Computed values

| Formula | Space group | System | Theory | Remark | Result | experimental value |
|---|---|---|---|---|---|---|
| Cd3GeTe4 | P-43m, no. 215 | (100)-oriented surface | r²SCAN | - | E_surf 0.30 J m⁻² | - |
| HfNbSnB | P-3m1 | - | r²SCAN | - | electronic density of states N(EF) with SO coupling 0.45 per eV per atom | - |
| quartz (SiO2) | P3_221, no. 154 | carbon replacing oxygen adjacent to a potassium interstitial defect | HSE06 | C_O–K_i(+2) may not be converged | binding energy for (C_O–K_i)^•• formed from C_O^• + K_i^• (positive means attraction) 0.20 eV | - |
| Mn2RuGe | F-43m, no. 216 | - | r²SCAN | - | Mn 3d PDOS at EF (states/eV/Mn atom) 0.63; Ru 4d PDOS at EF (states/eV/Ru atom) 0.73; Ge 4s PDOS at EF (states/eV/Ge atom) 0.034; Ge 4p PDOS at EF (states/eV/Ge atom) 0.34 | - |
| KPb2MoF8 | P2/m, no. 10 | - | r2SCAN+U | - | Mo-site Vzz -3.69 ×10²¹ V/m²; EFG asymmetry parameter η at the Mo site 0.71; magnitude of CQ(Mo) 1.96 MHz; Mo NQR frequency ν_NQR (highest line) 0.545 MHz | - |
| ordered Hf0.5Zr0.5SnS4 | P2/m, no. 10 | neutral tin vacancy (site 2 of 2), 24-atom supercell | r2SCAN+D3(BJ) | - | calculated largest spacing between adjacent energy levels near the Fermi level 0.215 eV; calculated E_LUMO − E_HOMO 0.215 eV | - |
| YLuTa2O8 | I-4, no. 82 | - | PBEsol | doubtful: the cell and its end members may not have kept one structure | mixing energy relative to LuTaO4 and YTaO4 in the I41/a structure 0.705 meV atom⁻¹ | - |
| Y4S3 | C2/m | - | r²SCAN | - | single-crystal elastic constant C44 43.8 GPa; single-crystal elastic constant C55 39.2 GPa; single-crystal elastic constant C66 62.1 GPa; single-crystal elastic constant C15 1.3 GPa; single-crystal elastic constant C25 -2.8 GPa; single-crystal elastic constant C35 11.0 GPa | - |
| RbNa2Te4 | C2/c, no. 15 | - | r2SCAN+rVV10 | - | product of resistivity and electron mean free path along the least favourable axis 228 ×10⁻¹⁶ Ω m² | - |
| P4/mmm TaRu(101) on R-3c LaAlO3(11-20) | - | - | r2SCAN+rVV10 | - | closest atomic contact across the interface 1.97 angstrom; dipole potential step across the interface 1.26 eV | - |
| Dy2Mn3Co7 | P-3m1, no. 164 | double counting: fixed, kelvin: 600 | r2SCAN+DMFT at 600 K with a fixed double counting | 4f levels left out | proportion of states on the magnetic ions at the poorer edge of the DMFT band gap, defined as 0 if the gap is absent or set by a broad band 0.00 % | - |
| Ca6HfO8 | Fm-3m, no. 225 | cobalt replacing hafnium | r2SCAN with HSE06 band edges | further charges may be stable | free-to-bound emission linewidth at 300 K (electron capture in charge state 0) 0.58 eV | - |
| quaternary Heusler CrFeCoGe | F-43m | - | HSE12s | - | magnetization M 1.46 μB per atom | saturation moment per atom = 0.7625 μB (polycrystal, 1.8 K, VSM) |
| Pd5Pb | C2/m, no. 12 | - | PET-MAD-S 1.6 (machine-learned potential) | - | ΔHf -0.21 eV/atom | - |
| AgAsTeO6 | P-31c, no. 163 | - | r2SCAN shifted to the HSE06 gap | - | calculated absorption threshold measured from the band-gap energy 0.66 eV; direct absorption edge (α = 10 μm⁻¹) 4.18 eV; absorption coefficient at 589 nm from direct transitions 0.00 per μm; photovoltaic efficiency limit of a 0.5 μm film from direct optical transitions 5.6 % | - |
| CsK2CrO4 | I-42m, no. 121 | - | r2SCAN+SOC | - | spin contribution to the magnetization 0.07 T | - |